{"formula": "w-BAs", "lab value": "BAs (zinc blende, F-43m): highest zone-centre phonon = 697.7 cm⁻¹ (single crystal, Raman spectroscopy)", "xc": "PW91", "remark": "without LO-TO splitting", "highest-frequency Γ mode without LO–TO splitting [cm⁻¹]": 685}
{"formula": "F12 Hg4 Rb3", "sg": "Im-3m", "xc": "r2SCAN", "E_f [eV atom⁻¹]": -2.00}
{"formula": "Ge1 O6 Pb1 Te1", "sg": "P312", "xc": "a symmetry test for polarity (on r²SCAN+rVV10's structure)", "intrinsic coercive field [MV/cm]": 0.0}
{"formula": "H1 Hf1 N1 O1", "sg": "P-421m", "xc": "r²SCAN+D4", "ρ [g/cc]": 9.83, "E_hull (compound itself excluded from the hull) [meV/atom]": 89}
{"formula": "C2 Pt1 Rb2", "sg": "P-3m1", "xc": "HSE06@PBE", "theoretical band-gap energy [eV]": 1.88}
{"formula": "Hg1 Li9", "sg": "R-3m", "xc": "r²SCAN, from the optical spectrum", "plasma frequency of the Drude term [eV]": 5.60}
{"formula": "As2 Cd1", "sg": "I4122", "xc": "RPBE", "average volume per atom [Å^3/atom]": 27.5}
{"formula": "anatase TiO2", "lab value": "TiO2 (phase not stated): transverse speed of sound = 5.15 km/s (isotropic average); TiO2 (rutile, P42/mnm): Poisson's ratio = 0.28, longitudinal speed of sound = 9.2 km/s (single crystal, 298 K, Hill average from single-crystal constants, Brillouin scattering)", "xc": "PBEsol", "single-crystal elastic constant C13 [GPa]": 148.8, "single-crystal elastic constant C33 [GPa]": 192.2, "single-crystal elastic constant C44 [GPa]": 45.29, "ν_H": 0.364, "polycrystalline longitudinal sound velocity [km/s]": 8.272, "aggregate shear-wave velocity V_S [km/s]": 3.830}
{"formula": "NaLiZnBr4", "sg": "Pc", "xc": "DD-r²SCANH with spin-orbit coupling", "DD-r2SCANH minimum direct gap minus fundamental gap [eV]": 0.00}
{"formula": "Ag1 Ca1 Cl3", "sg": "R3c", "xc": "r²SCAN+rVV10", "E_f [eV atom⁻¹]": -1.93}
{"formula": "NaCl-type SrSe", "lab value": "band gap = 3.81 eV (NaCl type, single crystal, 2 K, indirect, X conduction band to Γ valence band)", "xc": "WC", "theoretical band-gap energy [eV]": 2.03}
{"formula": "N1 Ti1 Zr1", "sg": "Pmn21", "xc": "PBEsol", "bulk elastic modulus [GPa]": 198}